Simulation summary

With r²SCAN+U, we obtain for Ba(VO)2(HSeO3)2(SeO3)2 [P21/c] a shear modulus of 26.6 GPa, a Young's modulus of 66.8 GPa, a Poisson's ratio ν of 0.25, a ρ of 4.27 g/cm^3, a bulk modulus B of 42.4 GPa and a universal anisotropy index A^U of 1.1. Calculations on Y2Ti4Al3N3 [C2/c, No. 15] with r²SCAN yield a Bader volume averaged over Y sites of 14.8 Å³, a Bader volume averaged over Ti sites of 10.5 Å³, a Bader volume averaged over Al sites of 22.9 Å³ and a Bader volume averaged over N sites of 12.6 Å³. Calculations on CrRh5 [Cmmm, No. 65] with r²SCAN yield a ρ of 11.52 g/cm^3, an energy relative to the most stable decomposition products of 1 meV atom⁻¹, an atomisation energy per atom of 5.22 eV atom⁻¹ and a density of states at the Fermi energy of 0.97 per eV per atom. With r²SCAN, we obtain for Sc2FeAu [P4/mmm, No. 123] a scandium electric field gradient (Vzz) of 0.70 ×10²¹ V/m², an EFG asymmetry parameter η at the Sc site of 0.00, a Sc quadrupolar coupling constant CQ (absolute value) of 3.71 MHz, a highest-frequency Sc NQR line of 0.795 MHz and an EFG asymmetry parameter η at the Fe site of 0.00. With r²SCAN+rVV10, we obtain for Ca2ThN2 [R-3m, No. 166] an energy width ΔE of the transparent range above the lowest plasmon resonance of 0.48 eV, an energy width of the hyperbolic regime of 0.00 eV, a chroma in the L*a*b* color space of 18, a perceptual lightness L* of 39, a redness (a*) of 5 and a b* component in CIE L*a*b* color space of -17. With r²SCAN+rVV10, we obtain for Ba4AgZn [P4/mmm, No. 123] an imaginary dielectric function ε2 (interband only) at 3 eV of 5.6 and an imaginary dielectric function ε2 (interband only) at 5 eV of 3.2. With r²SCAN, we obtain for YScTi2Fe6Al2 [Pm, No. 6] a max. atomic moment of 2.56 μ_B, a magnetisation μ0M of 0.00 T and an absolute value of the spin polarization at EF of 0.00 %. Calculations on CH2N4O [P4_12_12, No. 92] with r²SCAN+rVV10 yield a valence-band separation Ev1 − Ev2 of 0.00 eV. Calculations on LiInTe2 [P-3m1] with LDA yield a formation energy of -0.54 eV atom⁻¹. With r²SCAN+D3(BJ), we obtain for substitutional antimony on the sulfur site (site 7 of 7) in Ta2W2S7Se [Cm, No. 8] (site fraction 1/21) an electronic density of states near the Fermi level (within about 0.4 eV) of 0.315 states/eV per atom. With r²SCAN, we obtain for BiMgIrO6 [P-31c, No. 163] (T/K = 300) a median group velocity vg of the heat carriers in the most thermally resistive direction of 1.3 km s⁻¹ and a median lifetime of heat-carrying phonons along the direction of lowest thermal conductivity of 11 ps. Calculations on a niobium antisite on the scandium site in Sc11Nb3O24 [P1, No. 1] (at (0.18, 0.36, 0.88), Wyckoff 1a) with HSE (remark: further charges may be stable) yield an ε(2+/+) − Ev of 3.73 eV, an Ec − ε(2+/+) of 1.07 eV and an ε(+/0) − Ev of 4.22 eV. Calculations on Sr2Bi2Se5 [P-3m1] (at 300 K) with r²SCAN+rVV10 yield an upper cut-off frequency enclosing 50% of the integrated spectral thermal conductivity κ(ω) for 100 nm grains of 49 1/cm and an upper cut-off frequency enclosing 90% of the integrated spectral thermal conductivity κ(ω) for 100 nm grains of 129 1/cm. Calculations on V3Co7 [C2/m, No. 12] (under biaxial strain of +1% in the (100) plane, other dimensions fixed) with r²SCAN yield a mean nearest-neighbour (NN) spacing of 2.431 Å, a min. V–1NN distance of 2.396 Å and a first-shell V bond distance (max.) of 2.744 Å. With vdW-DF2, we obtain for Th3P4-type La3Te4 an a of 10.042 Å. In the lab, La3Te4 (I-43d) shows a = 9.626 Å (cubic Th3P4 type, 300 K, powder XRD Rietveld). With r²SCAN, we obtain for C4H14F2CoN2O6 [P21/c] a GH of 11.15 GPa, a Young's modulus (Voigt–Reuss–Hill average) of 29.10 GPa, a largest atomic spin magnetic moment of 2.693 μ_B, a ν (Hill average) of 0.305, a vL (polycrystal) of 4.487 km s⁻¹ and a transverse sound velocity vt of the polycrystalline aggregate of 2.378 km s⁻¹. Calculations on CsTl2MnBr5 [I4/mcm, No. 140] with r²SCAN+SOC yield a MAE per unit volume of -0.044 MJ/m³ and a magnetic anisotropy ΔE of -0.082 meV per magnetic atom. With GGA-PBEsol, we obtain for NbZrSnSe6 [R3, No. 146] an electronic density of states near the Fermi level (within about 0.2 eV) of 0.294 states/eV per atom. Calculations on TiN(001)/BaO-terminated cubic perovskite-type BaZrO3(001) with r²SCAN+rVV10 yield a film–substrate separation of 2.45 Å. With r²SCAN+SOC, we obtain for Bi3AsS3 [P2_1/m, No. 11] (remark: The undoped crystal's own electrons and holes change the coefficient by 10 μV/K or more up to 10¹⁹ per cm³ at 300 K, up to 10²⁰ at 600 K and up to 10²⁰ at 900 K, and the second set's often at heavier doping and lower temperature too. Those values hang on the gap, and on giving electrons and holes the same relaxation time. r2SCAN usually makes a gap too narrow. HSE06 gives these bands a gap of 0.05 eV) a thermopower of the undoped material at 300 K assuming DOS-proportional scattering of -83 μV K⁻¹, a thermopower of the undoped material at 600 K assuming DOS-proportional scattering of -48 μV K⁻¹ and a thermopower of the undoped material at 900 K assuming DOS-proportional scattering of -41 μV K⁻¹. Calculations on a phosphorus antisite on the indium site in InAlP2 [P-4m2, No. 115] with HSE yield an ε(-/2-) − Ev of 2.19 eV and an Ec − ε(-/2-) of 0.08 eV. With HISS, we obtain for InSbSe4 [P-1, No. 2] (remark: doubtful: it includes the strain energy of another functional's geometry) a ΔE relative to the P2/m configuration of -79.43 meV atom⁻¹. Calculations on Bi2OS2 [Cmc2_1, No. 36] with r²SCAN+SOC (remark: The undoped crystal's own electrons and holes change the coefficient by 10 μV/K or more up to 10¹⁸ per cm³ at 900 K, and the second set's often at heavier doping and lower temperature too. Those values hang on the gap, and on giving electrons and holes the same relaxation time. r2SCAN usually makes a gap too narrow. HSE06 gives these bands a gap of 1.29 eV) yield an undoped electrical conductivity over relaxation time at 600 K of 0.00025 ×10¹⁸ per Ω m s and an undoped electrical conductivity over relaxation time at 900 K of 0.011 ×10¹⁸ per Ω m s. With r²SCAN, we obtain for HfTaAs [Pnma, No. 62] a g(EF) of 0.46 per eV per atom.